When GaDy4SbS9 [Aea2, No. 41] is calculated with MS2, the average volume per atom is 21.6 Å³ per atom. In experiments on it, the volume is 21.73 Å³/atom (293 K, diffraction). When Y5Ge2Bi [I4/mcm] is calculated with DFT (r2SCAN), the germanium electric field gradient (Vzz) is -2.85 ×10²¹ V/m², the ηQ(Ge) is 0.57, the abs(CQ) for Ge is 13.5 MHz, the highest Ge NQR frequency is 2.19 MHz, the bismuth electric field gradient (Vzz) is 2.20 ×10²¹ V/m² and the ηQ(Bi) is 0.00. We ran PBEsol+SOC on PdIrBa2O6 [Fm-3m, No. 225] (at the lattice parameters of Ba2IrNiO6) and found that its electronic density of states near the Fermi level (within about 0.2 eV) is 0.758 states/eV per atom. We ran PET-OMat-S (machine-learned potential) on NiRhV6 [Pm-3, No. 200] and found that its formation energy per atom is -0.23 eV per atom. We ran r²SCAN+rVV10 with HSE06 band edges on Ag(001) on MgTiO3(0001) (ilmenite structure) and found that its n-type Schottky barrier height is 2.09 eV. We ran MACE-MPA-0 (machine-learned potential) on Ni5Al [Cmmm] (-1.5% uniaxial strain along [001]) and found that its lowest q = 0 optical phonon frequency ν_opt (minus sign if imaginary) is 162.9 cm^-1. We ran DFT (r2SCAN) on MoNa3O3F3 [R3, No. 146] and found that its formation energy per atom is -2.64 eV per atom. We ran DFT (r2SCAN) on HfLi4S4 [C2/m, No. 12] and found that its mean Li Bader volume is 3.7 Å3, its mean Hf Bader volume is 12.2 Å3 and its mean S Bader volume is 34.2 Å3. We ran r²SCAN+rVV10 on amorphous germanium-selenium-sulfur (40 at.% Ge, 28 at.% Se and 32 at.% S) (remark: a learned potential made the glass) and found that its harmonic lattice specific heat CV at 100 K is 0.246 J/g·K, its harmonic lattice specific heat CV at 150 K is 0.308 J/g·K, its harmonic lattice specific heat CV at 200 K is 0.342 J/g·K, its harmonic lattice specific heat CV at 250 K is 0.362 J/g·K, its harmonic lattice specific heat CV at 300 K is 0.374 J/g·K and its harmonic lattice specific heat CV at 400 K is 0.387 J/g·K. We ran DFT-PBEsol on AlSb [F-43m, No. 216] and found that its isotropic average of the lattice thermal conductivity tensor at 300 K is 43.05 W m⁻¹ K⁻¹ and its Tr(κL)/3 at 300 K with zero isotopic mass variance is 44.05 W m⁻¹ K⁻¹. Experimentally, AlSb (F-43m) has a thermal conductivity of 60 W/(m K) (298 K, undoped). We ran r²SCAN+rVV10 on InPtS4 [P-1, No. 2] and found that its theoretical density is 5.56 g/cm³, its E_hull (compound itself excluded from the hull) is 62 meV/atom and its cohesive energy (E_coh) is 3.99 eV per atom. When Zn3Rh4Si [I4/mmm, No. 139] is calculated with DFT (r2SCAN), the interband contribution to ε2 at 0.5 eV is 14, the interband contribution to ε2 at 0.75 eV is 14, the interband contribution to ε2 at 1 eV is 15, the interband contribution to ε2 at 1.25 eV is 16, the interband contribution to ε2 at 1.5 eV is 17 and the interband contribution to ε2 at 2 eV is 16. We ran BEEF-vdW on CuMoHf6 [Pmmm, No. 47] (at the lattice parameters of Ti6MoCu) and found that its electronic density of states near the Fermi level (within about 0.2 eV) is 0.850 states/eV per atom. We ran DFT (r2SCAN) on Cu4Pt4Rh [I4/mmm, No. 139] and found that its real relative permittivity (n² − k²) at 633 nm is -17 and its imaginary permittivity ε″ at 633 nm is 18. We ran hybrid DFT (HSE06) on Na2Cu(SeO4)2 [P-1] and found that its calculated E_gap is 4.15 eV. We ran DFT (r2SCAN) on Ga4Cu3PtLa2 [P-4m2, No. 115] and found that its maximum ρλ over the transport axes is 23.7 ×10⁻¹⁶ Ω m². When Bi2Rb3Cl9 [P321, No. 150] is calculated with r²SCAN+rVV10, the average volume per atom is 32.2 Å³ per atom. When Ga2AuPt2 [P4/mbm, No. 127] is calculated with DFT (r2SCAN), the formation energy per atom is -0.50 eV per atom. We ran DFT (r2SCAN) on Zr2Ni6Al [P-3m1] and found that its unscreened plasma energy of the conduction electrons is 3.52 eV, its lowest bare plasma energy over all polarisations is 3.29 eV, its lowest plasmon energy is 14.93 eV, its plasmonic figure of merit −ε′/ε″ at 633 nm is 0.15, its solar-weighted absorptance of an optically thick sample is 38 % and its T_lum (film thickness 10 nm) is 18 %. When a (100)-oriented PdSr3Ba2 surface [Immm, No. 71] (8.8 Å thick) is calculated with DFT (r2SCAN), the electronic density of states near the Fermi level (within about 0.2 eV) is 0.948 states/eV per atom. When ruthenium-99 Mössbauer spectra of RuAs [Pnma, No. 62] is calculated with DFT (r2SCAN), the Ru IS vs. Ru metal is -0.66 mm/s, the signed quadrupole coupling constant (QCC) of Ru is 0.51 mm/s, the ruthenium electric field gradient (Vzz) is 6.59 ×10²¹ V/m² and the ηQ(Ru) is 0.69. We ran r²SCAN+U on NiAg7F12 [R-3, No. 148] and found that its maximum ρλ over the transport axes is 111 ×10⁻¹⁶ Ω m² and its current spin polarization is -100 %. We ran r²SCAN with HSE06 band edges on Al-site Mg in AlAgGe2O6 [C2/c, No. 15] (chemical potentials set by the host's decomposition products) (remark: further charges may be stable) and found that its E_form at the VBM (q = 0) is 0.82 eV and its E_form at the VBM (q = -1) is 2.33 eV. When Ta2CrO5N [Cm, No. 8] is calculated with r²SCAN+U shifted to the HSE06 gap, the refractive index along the b axis at 589 nm is 2.26, the principal refractive index at 589 nm (30° from a) is 2.55 and the n(589 nm) at 30° from c is 2.61. When HgMg2I6 [C2/m, No. 12] is calculated with hybrid DFT (HSE06) (remark: doubtful), the hole eff. mass (directional harmonic avg.) is 1.728 m0. We ran DFT (r2SCAN) on La2TcO5 [I4/m] and found that its calculated E_gap is 0.99 eV. When CoIn4 [Im-3m] is calculated with r²SCAN+rVV10, the maximum local moment m_max is 1.26 μ_B, the spontaneous magnetization is 0.13 T, the abs(P(EF)) is 2 % and the energy advantage of parallel spin alignment over the best alternative arrangement is 112 meV per magnetic atom. We ran PBEsol+DMFT on Co3Si [P63/mmc] (+3% uniaxial strain along [1-100]) and found that its maximum PM-phase persistent d-shell moment is 0.306 μ_B, its largest instantaneous d-electron local moment is 1.445 μ_B and its mass enhancement m*/m is 1.567. We ran r²SCAN and r²SCAN+U on majindeite (Mo3Mg2O8) (remark: signs depend on the cell's orientation) and found that its ionic part of the EO coefficient r33 is 1.04 pm/V, its ionic part of the EO coefficient r51 is -1.54 pm/V and its ionic part of the EO coefficient r13 is -2.14 pm/V. When TaLuO4 [Cmc2_1, No. 36] is calculated with hybrid DFT (HSE06), the calculated E_gap is 5.18 eV. We ran r²SCAN+U on MoGa2NiO6 [C2/c, No. 15] and found that its electron effective mass is 14.00 m0. We ran DFT (r2SCAN) on BiY3O3 [C2/m, No. 12] (for T = 300 K) and found that its phonon thermal conductivity along the a axis is 2.0 W m⁻¹ K⁻¹, its phonon thermal conductivity along b is 2.6 W m⁻¹ K⁻¹ and its κL along c is 1.6 W m⁻¹ K⁻¹.